* hcp Cd (P6₃/mmc): HSE06+D3 elastic constant C33 67.8 GPa, elastic constant C44 30.6 GPa, elastic constant C66 51.3 GPa; vs experiment: C33 49.9 GPa (hcp (Mg type), single crystal), C44 20.25 GPa (hcp, single crystal, 300 K, adiabatic), C66 38 GPa (single crystal)
* rock-salt CaSe (Fm-3m): BEEF-vdW elastic constant C33 97.5 GPa, elastic constant C44 27.4 GPa, elastic constant C66 27.4 GPa
* Nb2V3Al (R-3m): PBEsol elastic constant C33 334.5 GPa, elastic constant C44 83.09 GPa, ħω_p (directional average) 3.996 eV, unscreened plasma energy in the basal plane 4.006 eV, c-axis Drude plasma frequency 3.976 eV, (ρλ)_avg over directions 9.782 10⁻¹⁶ Ω m²
* Mo₂Ge₃ (I4/mmm): PBEsol elastic constant C33 336.8 GPa, elastic constant C44 38.28 GPa, ħω_p (directional average) 4.695 eV, unscreened plasma energy in the basal plane 4.617 eV, c-axis Drude plasma frequency 4.848 eV, (ρλ)_avg over directions 11.39 10⁻¹⁶ Ω m²
* hexagonal close-packed Lu: r2SCAN elastic constant C33 103 GPa, elastic constant C44 36.3 GPa, elastic constant C66 33.0 GPa; vs experiment: C33 80.9 GPa (295 K, measured values compiled by Hearmon), C44 26.79 GPa (hcp, single crystal, 300 K), C66 29.12 GPa (hcp, single crystal, 77.2 K)
* Ni2Se3 (R-3c): PBEsol elastic constant C33 113.1 GPa, elastic constant C44 36.37 GPa, Poisson's ratio (Voigt–Reuss–Hill average) 0.365, longitudinal sound speed in the polycrystalline material 4.721 km/s, transverse wave speed c_T in a polycrystalline solid 2.176 km/s, Θ_D (elastic) 285.4 K
* Pt5AlGe (P4/mmm): PBEsol elastic constant C33 307.5 GPa, elastic constant C44 102.4 GPa, Poisson's ratio (Voigt–Reuss–Hill average) 0.327, longitudinal sound speed in the polycrystalline material 4.562 km/s, transverse wave speed c_T in a polycrystalline solid 2.312 km/s, Θ_D (elastic) 310.4 K
* SrMgBiH (P4/nmm): PBEsol elastic constant C33 46.49 GPa, elastic constant C44 30.94 GPa, Poisson's ratio (Voigt–Reuss–Hill average) 0.210, longitudinal sound speed in the polycrystalline material 3.513 km/s, transverse wave speed c_T in a polycrystalline solid 2.127 km/s, Θ_D (elastic) 245.3 K
* CS₂ (P4₂/mnm): rVV10 elastic constant C33 11.26 GPa, elastic constant C44 3.31 GPa
* wakefieldite (CeVO₄): PBE+D3 elastic constant C33 279 GPa, elastic constant C44 39.1 GPa, elastic constant C66 10.9 GPa
* Mg3SeTe2 (I-4m2): PBEsol elastic constant C33 47.06 GPa, elastic constant C44 17.58 GPa, Poisson's ratio (Voigt–Reuss–Hill average) 0.358, longitudinal sound speed in the polycrystalline material 3.928 km/s, transverse wave speed c_T in a polycrystalline solid 1.848 km/s, Θ_D (elastic) 197.6 K
* LaPdGeP (P4/nmm): PBEsol elastic constant C33 162.0 GPa, elastic constant C44 30.90 GPa, Poisson's ratio (Voigt–Reuss–Hill average) 0.315, longitudinal sound speed in the polycrystalline material 4.475 km/s, transverse wave speed c_T in a polycrystalline solid 2.327 km/s, Θ_D (elastic) 282.4 K
* TaIrNi (P63/mmc): PBEsol elastic constant C33 584.5 GPa, elastic constant C44 84.05 GPa, ħω_p (directional average) 2.894 eV, unscreened plasma energy in the basal plane 2.502 eV, c-axis Drude plasma frequency 3.553 eV, (ρλ)_avg over directions 28.34 10⁻¹⁶ Ω m²
* titanite-type CaSi₂O₅ (C2/c): HSE06 elastic constant C33 376 GPa, elastic constant C44 36.6 GPa, elastic constant C66 98.6 GPa
* Sr₂Ir₂GaSi (P4mm): PBEsol elastic constant C33 40.57 GPa, elastic constant C44 31.19 GPa, ħω_p (directional average) 3.307 eV, unscreened plasma energy in the basal plane 3.176 eV, c-axis Drude plasma frequency 3.555 eV, (ρλ)_avg over directions 20.67 10⁻¹⁶ Ω m²
* TaNiSi (P-62m): PBEsol elastic constant C33 344.8 GPa, elastic constant C44 155.5 GPa, Poisson's ratio (Voigt–Reuss–Hill average) 0.275, longitudinal sound speed in the polycrystalline material 5.908 km/s, transverse wave speed c_T in a polycrystalline solid 3.292 km/s, Θ_D (elastic) 461.6 K